Computed values

Task: estimate the r²SCANh result for O11Te4Tm2 in C2/c, No. 15.
Answer: ρ 7.13 g cm⁻³ and decomposition energy (negative if stable) -9 meV/atom

Q: What does r²SCAN+rVV10 give for Hg3AsSe4I in P63mc (at 300 K)?
A: The cutoff frequency for 50% of the phonon heat transport in 100 nm grains is 21 1/cm and the cutoff frequency for 90% of the phonon heat transport in 100 nm grains is 45 1/cm.

Task: estimate the r2SCAN result for CoFe5 in Cmmm, No. 65.
Answer: energy width ΔE of the hyperbolic window 0.00 eV and average interband ε₂ between 800 and 2500 nm 20

When unstrained Mg2GeO4 (Fd-3m) is measured, the refractive index is 1.769 (powder, at 589 nm, grain immersion in white light).
Q: What does CAM-B3LYP give for magnesium orthogermanate (Mg2GeO4) in C2/m, No. 12 (on the lattice of Mg2SnO4) (remark: doubtful: a control may not isolate what it is meant to, or may not be quite as described)?
A: The lowest photon energy hν with α ≥ 10 μm⁻¹ is 8.156 eV, the spectral reflectance at 589 nm is 5.228 %, the optical constant n at 589 nm is 1.593, the optical constant n at 193 nm is 1.716 and the extinction coefficient κ (λ = 193 nm) is 0.000.

Task: estimate the r2SCAN result for Ba2O6OsPd in C2/m, No. 12.
Answer: principal component of the electric field gradient at the barium site 8.70 ×10²¹ V/m², ηQ(Ba) 0.76, magnitude of the Ba quadrupole coupling constant 49.7 MHz and highest-frequency Ba NQR line 27.1 MHz

Task: estimate the r2SCAN result for ruarsite (AsRuS).
Answer: highest polar LO phonon frequency 444 1/cm

Q: What does r2SCAN give for CrNiP2Sr in I-4m2, No. 119?
A: The incompressibility is 79 GPa.

Task: estimate the r²SCAN+rVV10 result for AZTS (Ag2ZnSnS4) in I-4, No. 82 (temperature: 300).
Answer: lattice thermal conductivity along the most conductive direction at 300 K (BTE, r2SCAN) 0.73 W/m-K, isotopically pure average lattice thermal conductivity at 300 K (r2SCAN, BTE) 0.71 W/m-K, 4-phonon to total scattering rate ratio τ_4ph⁻¹/τ_tot⁻¹ for heat-carrying modes at 300 K (r2SCAN with dispersion correction) 40 %, cutoff MFP giving half of the total lattice thermal conductivity at 300 K by the BTE with the r2SCAN meta-GGA 4.9 nm, lattice thermal conductivity along the a axis at 300 K from the Boltzmann transport equation with r2SCAN 0.73 W/m-K and κ_lat,b (300 K, BTE, r2SCAN) 0.73 W/m-K